Simulation summary

InSe (0001) [R3m] deposited on Ba4As2O (001) [I4/mmm]; r2SCAN+rVV10; work of separation: 0.43 J/m²; shortest distance across: 3.46 Å; interface dipole: 1.57 eV
PbMg3Br8 (space group R-3m); r2SCAN+rVV10; energy above hull: 46 meV/atom; cohesive energy: 3.20 eV/atom; density: 4.38 g/cm³; formation energy with spin-orbit coupling: -1.474 eV/atom
orthorhombic V6PtGa5 (space group #71); DFT (r2SCAN); elastic constant (C44): 104 GPa; elastic constant (C55): 113 GPa; elastic constant (C66): 126 GPa
rhombohedral LuBiO3 (space group #161); DFT (r2SCAN); shear modulus (Hill average): 31.11 GPa; Young's modulus (Hill average): 79.36 GPa; elastic constant C11: 131.9 GPa; elastic constant C12: 63.35 GPa; elastic constant C13: 19.92 GPa; elastic constant C33: 87.27 GPa
monoclinic Rb2Mn(SO4)2·6H2O (space group #14); r2SCAN+U; rms displacement at 298 K (O, a): 0.170 Å; rms displacement at 298 K (O, b): 0.166 Å; rms displacement at 298 K (O, c): 0.168 Å
orthorhombic ScRuIrIn (space group #47); DFT (r2SCAN); calculated band gap: 0.00 eV
Ca4IrO6 (space group R-3c), Cd substituting for Ir, 1 in 4; AK13; calculated widest gap near the Fermi level: 2.753 eV; calculated gap between filled and empty levels: 0.000 eV
orthorhombic RbLiNpS3 (space group #63); r2SCAN+rVV10; calculated least direct gap: 1.34 eV; calculated band gap with spin-orbit coupling: 1.16 eV
cubic BaSrZnGe (space group #216); DFT (r2SCAN); interband ε2 (3 eV): 5.2; interband ε2 (5 eV): 6.4
trigonal Ti6Sn2O (space group #164); DFT (PBEsol) (remark: doubtful); phonon-limited resistivity at 300 K: 139.2 μΩ cm
rhombohedral C21H15BiO6 (space group #146); r2SCAN+rVV10 shifted to the HSE06 gap; onset of direct absorption at 1 per μm: 4.39 eV; calculated onset above band gap: 0.01 eV; onset of direct absorption at 10 per μm: 4.41 eV; direct absorption at 589 nm: 0.00 per μm; efficiency of an ideal solar cell 0.5 μm thick by direct absorption: 0.0 %
I4/mmm Ba2HfS4(001) on R-3c Fe2O3(10-11); r2SCAN+rVV10 with HSE06 band edges; valence offset (film less substrate): 0.622 eV; conduction offset (film less substrate): -1.20 eV
rhombohedral Na3Mg3Zr7NbN14 (space group #146); DFT (PBEsol); volume: 11.6 Å³ per atom
monoclinic Sc2Hf2N3 (space group #12); DFT (r2SCAN); permittivity at 633 nm (ε1): 1.5; permittivity at 633 nm (ε2): 17
K2UF6 (space group P-62m); hybrid DFT (HSE06); formation energy: -3.65 eV per atom
tetragonal La2Pd4AgP3 (space group #115); DFT (r2SCAN); interband ε2 (0.5 eV): 60; interband ε2 (0.75 eV): 23; interband ε2 (1 eV): 20; interband ε2 (1.25 eV): 14; interband ε2 (1.5 eV): 18; interband ε2 (2 eV): 12
trigonal V3CrGa2C2 (space group #156); DFT (r2SCAN); electrons per atom (filled shells, V 3d): 3.9; band centre from the Fermi level (filled shells, V 3d): -2.67 eV; electrons per atom (filled shells, Cr 3d): 5.0; band centre from the Fermi level (filled shells, Cr 3d): -2.69 eV; electrons per atom (filled shells, Ga 4s): 1.1; band centre from the Fermi level (filled shells, Ga 4s): -6.64 eV
orthorhombic Ba2PtGe (space group #38); DFT (r2SCAN); reflectance (450 nm): 38 %; reflectance (550 nm): 40 %; reflectance (633 nm): 34 %; reflectance (650 nm): 35 %
orthorhombic BaGeO3, Sb_Ge center; hybrid DFT (HSE06); transition level above valence band (+1/0): 3.67 eV; transition level below conduction band (+1/0): 1.82 eV; transition level above valence band (0/-1): 3.84 eV; transition level below conduction band (0/-1): 1.65 eV
trigonal GeAsTe3 (space group #162); HSE06 + SOC; undoped Seebeck coefficient (a, 300 K): -626 μV/K; undoped Seebeck coefficient (a, 600 K): -294 μV/K; undoped Seebeck coefficient (a, 900 K): -179 μV/K; undoped Seebeck coefficient (c, 300 K): -131 μV/K; undoped Seebeck coefficient (c, 600 K): -76 μV/K; undoped Seebeck coefficient (c, 900 K): -67 μV/K
tetragonal Cu2AlBSe4 (space group #82); PET-OMAD-S (machine-learned potential); lowest optical phonon at the zone centre (negative if imaginary): 64.39 cm⁻¹; mean lattice thermal conductivity at 300 K: 4.506 W/(m K); lattice thermal conductivity across the c axis at 300 K: 4.376 W/(m K); lattice thermal conductivity along the c axis at 300 K: 4.764 W/(m K); mean lattice thermal conductivity at 300 K with a single isotope of each element: 4.580 W/(m K)
monoclinic Nd4NI3Cl2 (space group #12); r2SCAN+rVV10; formation energy: -1.82 eV per atom
triclinic CuPtF6 (space group #2); r2SCAN shifted to the HSE06 gap; refractive index at long wavelengths: 1.81; electronic permittivity: 3.26; refractive index at 589 nm: 1.86; birefringence at long wavelengths: 0.059; birefringence at 589 nm: 0.070; Abbe number: 20
Pm-3n Nb3Sn(100) on P63mc BeO(10-10); r2SCAN+rVV10 (remark: this method failed a lab check: work of separation); work of separation: 1.02 J/m²
Zr3NbTe8 (space group R-3m); DFT (LDA); density of states within about 0.4 eV of the Fermi level: 0.477 states/eV per atom
CrRh2O6 (space group P-31m); DFT (r2SCAN); magnetic moment: 0.00 μB per atom
trigonal Sr3MgRe2N6 (space group #164); DFT (r2SCAN); mean Bader basin volume (Sr): 18.4 Å³; mean Bader basin volume (Mg): 4.9 Å³; mean Bader basin volume (Re): 22.0 Å³; mean Bader basin volume (N): 17.3 Å³
Ni; HSE06+D3; spin moment of Ni: 0.95 μB; vs lab value: ordered moment = 0.6 μB (for Ni, reduced to saturation at 0 K)
monoclinic Na3Sc2UTe6 (space group #12); r2SCAN+rVV10; mean Bader basin volume (Na): 10.0 Å³; mean Bader basin volume (Sc): 12.1 Å³; mean Bader basin volume (U): 23.7 Å³; mean Bader basin volume (Te): 46.9 Å³
rhombohedral SbSiTe3 (space group #148); r2SCAN+rVV10; density: 5.46 g/cm³; energy above competing phases: -25 meV/atom; cohesive energy: 3.16 eV/atom
Y2NiSn2 (space group C2/m); DFT (r2SCAN); states at the Fermi level: 0.62 per eV per atom
monoclinic Ca2MnBr6 (space group #12), freestanding sheet, thickness 1 layer; hybrid DFT (HSE06); electron effective mass: 0.98 electron masses